{"compound": "HoCo6Ge6", "space_group": "P6/mmm", "method": "DFT-r2SCAN", "ħω_p [eV]": 2.19, "√⟨v_F²⟩ [×10⁵ m/s]": 3.34, "figure of merit ρ_0λ [×10⁻¹⁶ Ω m²]": 36.4, "minimum plasma frequency [eV]": 1.71, "largest principal plasma frequency [eV]": 2.93, "resistivity–mean free path product along the best axis [×10⁻¹⁶ Ω m²]": 21.5}
{"compound": "KNbBr6", "space_group": "F-43m", "method": "r2SCAN+rVV10", "E_hull [meV/atom]": 28, "atomisation energy per atom [eV/atom]": 3.31, "theoretical density [g cm⁻³]": 3.68}
{"compound": "cesium antimony iodide", "space_group": "P-3m1", "method": "rev-vdW-DF2", "ΔH_f [eV/atom]": -0.92}
{"compound": "monoclinic copper germanium sulfide", "method": "M06-2X", "theoretical band gap E_g [eV]": 4.18, "experiment": "band gap 1.59 eV (exciton photoluminescence)"}
{"compound": "Pd3GaSn", "space_group": "P2_1/m", "method": "DFT-r2SCAN", "g(E_F) [per eV per atom]": 0.28}
{"compound": "Nb2AlC(0001)/BeAl2O4(100) interface", "method": "r2SCAN+rVV10", "remark": "this method failed a lab check: work of separation", "W_sep [J m-2]": 2.37}
{"compound": "Cs2HfBr4Cl2", "space_group": "C2/m", "method": "r2SCAN+rVV10", "principal EFG component V_zz at the Cl site [×10²¹ V/m²]": 6.09, "EFG asymmetry parameter η at the Cl site": 0.24, "Cl quadrupolar coupling constant C_Q (absolute value) [MHz]": 12.0, "Cl NQR frequency ν_NQR (highest line) [MHz]": 6.08}
{"compound": "Ba3SiS5", "space_group": "I4/mcm", "system": "holes", "method": "r2SCAN + SOC", "thermopower at 300 K for a doping level of 1e+18 cm⁻³ [uV/K]": 488, "thermopower at 300 K for a doping level of 1e+19 cm⁻³ [uV/K]": 296, "thermopower at 300 K for a doping level of 1e+20 cm⁻³ [uV/K]": 152, "thermopower at 300 K for a doping level of 1e+21 cm⁻³ [uV/K]": 59}